Computed values

Experiment gives unstrained Pt3Ga (P4/mbm) a volume of 14.76 Å³/atom (diffraction). DFT-PBE gives L12 Pt3Ga (uniaxial strain ∥ [001]: +1.5%) a volume of 15.4 Å³ per atom.
As measured, YAlSi (Cmcm) has a volume of 19.57 Å³/atom (diffraction). DFT-PBE predicts that YAlSi [Cmcm] has a volume of 19.7 Å³ per atom.
r²SCAN+rVV10 gives Mg2OsH6 [R-3] a volume of 8.1 Å³ per atom.
MS2 gives LiInSi [F-43m] a volume of 20.0 Å³ per atom.
DFT-r2SCAN predicts that LuAuO2 [R-3m, no. 166] has a volume of 15.8 Å³ per atom.
DFT-PBEsol gives TlPbO(NO2) [C2/m, no. 12] a volume of 17.9 Å³ per atom.
When SbAsO3 (P21/c) is measured, the volume is 16.22 Å³/atom (diffraction). r²SCAN+rVV10 predicts that SbAsO3 [Pca21, no. 29] has a volume of 16.0 Å³ per atom.
DFT-r2SCAN predicts that Ca2MnZnSb2F2 [P-4m2, no. 115] has a volume of 19.9 Å³ per atom.
AM05 predicts that ordered Zn0.5Cd0.5S [P-4m2, no. 115] has a volume of 22.4 Å³ per atom.
DFT-r2SCAN predicts that La6CoSi3 [C2/m, no. 12] has a volume of 27.8 Å³ per atom.
DFT-r2SCAN gives NdMn2Ge2 [I4/mmm, no. 139] a volume of 19.0 Å³ per atom.
DFT-r2SCAN predicts that ReMn2Os5 [Amm2, no. 38] has a volume of 13.7 Å³ per atom.